K4ThMo4O16 (I41/a), (100) surface, ending in O (out of MoO) over K, O, Mo (out of MoO) and 2 O, from the bulk band edges by hybrid DFT (HSE06) → VBM depth below vacuum 8.00 eV
orthorhombic strontium tin oxide (SrSnO₃) (Imma), (011)-oriented surface, terminated by a half layer of O, with Sr beneath, from the bulk band edges by DFT (r2SCAN) → VBM depth below vacuum 5.25 eV; vs expt.: SrSnO3 (Pnma): surface ionisation energy = 7.923 eV (film, 11 nm, in situ UPS)